Simulation summary

We ran PBE0@PBE on TlNaO2 (R-3m, No. 166) and found that its theoretical Eg is 2.4 eV.
We ran r2SCAN on GaPbBr3 (R3c, No. 161) and found that its mass per unit volume is 4.69 g/cm3 and its cohesive energy of the solid is 2.75 eV atom⁻¹.
When ZrTi2Ta (C2/m) is calculated with r2SCAN, the magnetic moment per atom is 0.4 Bohr magnetons per atom.
When Cd3Se2Br2 (P-4m2, No. 115) is calculated with r2SCAN+rVV10, averaged at 300 K, the average hole effective mass is 1.01 m0.
When SnLiNaTeO6 (R3, No. 146) is calculated with HSE06, the atomic volume is 11 Å³/atom.
We ran r2SCAN on AlLiRb2F6 (Fm-3m, No. 225) and found that its incompressibility is 51 GPa, its shear modulus G is 18 GPa and its modulus of elasticity in tension is 49 GPa.
Experimentally, Al (Fm-3m) at ambient pressure has a longitudinal speed of sound of 6.42 km/s (298 K), a transverse speed of sound of 3111 m/s (isotropic, derived from tabulated elastic moduli) and a Debye temperature of 428 K (referred to 0 K). When Al (Fm-3m) (at 5 GPa) is calculated with PET-OMAD-S (machine-learned potential), the speed of sound (longitudinal, polycrystalline) is 7.543 km/s, the shear sound speed (polycrystalline) is 3.961 km/s and the Debye temperature from elastic constants is 531.3 K.
We ran RPBE on the GaZnLa(101) surface (Pnma, No. 62) and found that its DFT-RPBE adsorption energy E_ads of N is -1.05 eV.
We ran PW91 on ZnMgSe2 (R-3m, No. 166) (remark: doubtful) and found that its average high-frequency dielectric constant is 9.065 and its orientationally averaged refractive index in the long-wavelength limit is 3.011.
We ran r2SCAN+rVV10 on BiCs2F5 (P4/mmm, No. 123) and found that its mass per unit volume is 4.68 g/cm3, its energy relative to competing phases is 104 meV/atom and its cohesive energy of the solid is 3.83 eV atom⁻¹.
We ran r2SCAN on RuIrZn2 (P4/mmm) and found that its bulk modulus B0 is 193 GPa.
Measurements on BaHgO2 (P6322) find a volume of 20.59 Å³/atom (diffraction). We ran HSE06 on BaHgO2 (P-6m2) and found that its atomic volume is 23 Å³/atom.
When GaSrSiH (P3m1, No. 156) ((0001) in-plane biaxial strain of +2.4%) is calculated with PBEsol, the theoretical Eg is 0.2 eV.
We ran r2SCAN with independent particles and HSE06's gap on SnF3 (I4/mmm, No. 139) and found that its ion-clamped dielectric constant within the independent-particle approximation (IPA) is 2.83, its spread in the absorption edge across light polarizations is 0.19 eV, its photovoltaic efficiency limit for an absorber thickness of 500 nm is 0.0 % and its abs. coeff. (589 nm) is 0.00 per μm.
Experiment gives SnMnCa (P4/nmm) a volume of 25.13 Å³/atom (diffraction). We ran PBE on SnMnCa (P4/nmm, No. 129) and found that its atomic volume is 25 Å³/atom.
We ran r2SCAN on Ir3Lu5B (P6_3/mcm, No. 193) and found that its enthalpy of formation is -0.6 eV atom⁻¹.
When MnLaBaO4 (I4mm, No. 107) (double counting: following, kelvin: 600) is calculated with PBEsol+DMFT at 600 K, the spectral weight on magnetic ions normalised to the total at the poorer edge of the DMFT energy gap, assigned 0 if there is no gap or a broad band sets it is 56 %.
When AgZr2 (I4/mmm, No. 139) ((001) in-plane biaxial strain of +1.5%) is calculated with PBEsol, the lowest optical phonon frequency at Γ (imaginary shown as negative) is 120.2 cm^-1, the 300 K lattice-scattering resistivity in the basal plane is 29.37 μΩ-cm, the 300 K lattice-scattering resistivity along c is 23.64 μΩ-cm, the electron-phonon coupling strength λ is 0.375 and the electron mean free path at 300 K is 6.630 nm.
Measurements on LiCl (Fm-3m) find a volume of 17.00 Å³/atom (diffraction). We ran r2SCAN on rock-salt LiCl (Fm-3m, No. 225) and found that its atomic volume is 17 Å³/atom.
We ran PBEsol on KCsBr2 (P4/mmm, No. 123) and found that its bulk modulus B0 is 14 GPa.
We ran r2SCAN+rVV10 on Zr2HfSe4S2 (P-3m1, No. 164) and found that its mass per unit volume is 5.58 g/cm3, its energy relative to competing phases is 10 meV/atom and its cohesive energy of the solid is 5.59 eV atom⁻¹.
When Sn3Ag (P-6m2, No. 187) is calculated with PBE+D3(BJ) (remark: doubtful: it includes the strain energy of another functional's geometry), the enthalpy of formation is 0.0 eV atom⁻¹.
When the MnP-type NiGe(110) surface (d_slab = 8.7 Å) is calculated with LDA, the theoretical Eg is 0.0 eV.
We ran PBEsol on PtSrAs (P6_3/mmc, No. 194) and found that its mass per unit volume is 8.57 g/cm3 and its DOS at the Fermi level is 0.68 per eV per atom.
We ran PBE on K4ZnAsP (R3m) and found that its CBM effective mass is 0.25 m0.
We ran r2SCAN on NiVB2 (Pnma, No. 62) and found that its enthalpy of formation is -0.6 eV atom⁻¹.
We ran HSE06 with charge correction, and PBE+U band edges corrected to HSE06 on C in Al6Ga30N36 and found that its trap level above the valence band edge is 1.080 eV.
When SiC (3C, F-43m) at ambient pressure is measured, the hole mass is 0.45 m_e. We ran GFN1-xTB (tight binding) on 3C-SiC (F-43m) (at 6 GPa) and found that its direction-averaged hole mass mh (harmonic mean) is 0.728 m0.
Measurements on Ni0.75Pt0.25 (alloy) find a saturation moment per atom of 0.44 μB. We ran r2SCAN on PtNi3 (Pnma, No. 62) and found that its maximum atomic magnetic moment μ_max is 0.92 μB, its volume magnetization μ0M is 0.64 T, its magnitude of the spin polarisation P at the Fermi energy is 57 % and its E(lowest non-FM order) − E(FM) is 80 meV per magnetic atom.
We ran PBE on hexagonal La2O2S (pressure: 8 GPa) and found that its theoretical Eg is 3.2 eV.
When Zn3Pt4Ge5 (P-4m2, No. 115) is calculated with r2SCAN, from the optical spectrum, the intraband plasma energy ħω_p is 5.41 eV.
We ran r2SCAN on Se_{N} (site 1 of 6) in Nb3TiHf2N6 (P3m1, No. 156) (1-in-24 replacement) and found that its unit-cell parameter a is 3.041 Å, its lattice parameter c is 16.63 Å, its ⟨d⟩ from the doped site to its 6 NNs is 2.434 Å and its volume change per atom is 2.979 %.